1. rock-salt HfN: r2SCAN polarised reflectance contrast ΔR at 633 nm 0 points
2. Br8 H2 K1 Mo1 [P-1]: HSE06 highest Mo on-site moment magnitude within atom-centered spheres 0.81 Bohr magnetons
3. Sc4V2O9 [P-3c1]: r2SCAN+U root-mean-square displacement of Sc along one axis at 0 K 0.041 Å, root-mean-square displacement of V along one axis at 0 K 0.038 Å, root-mean-square displacement of O along one axis at 0 K 0.055 Å
4. Ga2TeS2 [Cc], Te on Ga's site, site 4a at 0 0.07 0: DD-RSH-CAM acceptor ionization energy (0/-) 1.43 eV, transition level ε(0/-) measured down from the CBM 1.47 eV, transition level ε(-/2-) measured from the VBM 2.28 eV, transition level ε(-/2-) measured down from the CBM 0.62 eV, transition level ε(2-/3-) measured from the VBM 2.65 eV, transition level ε(2-/3-) measured down from the CBM 0.25 eV
5. C₂₂H₁₇P [P2₁]: r2SCAN + spin-orbit coupling valence-band spin splitting 0.00 meV, spin splitting of the conduction band 0.00 meV
6. He [Im-3m], at 2 GPa: PET-OMat-S+D3(BJ) (machine-learned potential) atomic volume 9.3 Å^3/atom
7. BaYbCdSbP [Cmc21]: r2SCAN+rVV10 real part of the dielectric constant at a wavelength of 633 nm 13, Im(ε) at 633 nm 5.0
8. cubic Sc₂O₃ [Ia-3], on the r2SCAN structure: HSE06 theoretical bandgap energy 5.69 eV [measured: band gap 6.3 eV]
9. CaMoO₃ (calcium molybdenum oxide) [Pnma]: r2SCANh total magnetic moment per atom 0.00 μB per atom
10. CaScAsO [Pmma]: HSE06 theoretical direct band gap 0.60 eV, theoretical band gap with SOC 0.46 eV, theoretical SOC-corrected minimum direct gap 0.58 eV
11. Pd₂Zn₂In intermetallic [P4/mbm]: r2SCAN electric field gradient V_zz at Pd 4.34 ×10²¹ V/m², η_Q(Pd) 0.45, unsigned quadrupole coupling constant (QCC) of Pd 69.3 MHz, highest zero-field quadrupole resonance frequency of the Pd nuclei 20.1 MHz, electric field gradient V_zz at Zn 3.09 ×10²¹ V/m², η_Q(Zn) 0.94
12. BaPdAs (barium palladium arsenide) [P-6m2], (10-11) face, terminated by Pd over Ba and, on the other side, terminated by As over Ba: r2SCAN+rVV10 surface energy averaged over both terminations 0.85 J m-2, mean direction-averaged surface stress (tensile positive) 0.5 N/m
13. Sc₈Fe₂Ga intermetallic [C2/m]: r2SCAN electronic density of states at the Fermi level N(E_F) 0.57 per eV per atom
14. Ba₄BiI₃ (barium bismuth iodide) [P2/c]: r2SCAN+rVV10 D(E_F) with spin-orbit interaction 0.49 per eV per atom
15. ordered In₀.₈Ga₀.₂As₀.₂Sb₀.₈ [R3m], at 6 GPa: r2SCAN average DOS within approximately ±0.2 eV of the Fermi level 0.022 states/eV per atom
16. Ba1 S3 Te1 [Pnma], Te-site vacancy: HSE06 transition level ε(2-/4-) measured from the VBM 2.28 eV, transition level ε(2-/4-) measured down from the CBM 0.40 eV